Simulation summary

[HSE06] Cu2ZrTeSeS (C2/m): computed min. direct gap = 1.00 eV, computed E_gap with SO coupling = 0.69 eV, computed lowest direct bandgap including spin-orbit interaction = 0.95 eV
[HSE06] RbPbNpCl6 (P-31c): computed min. direct gap = 3.79 eV
[B3LYP] Al₂O₄Zn spinel: computed min. direct gap = 6.21 eV
[HSE06] EuCdGeSe4 (Ama2): computed min. direct gap = 1.88 eV; vs measured: band gap 2.25 eV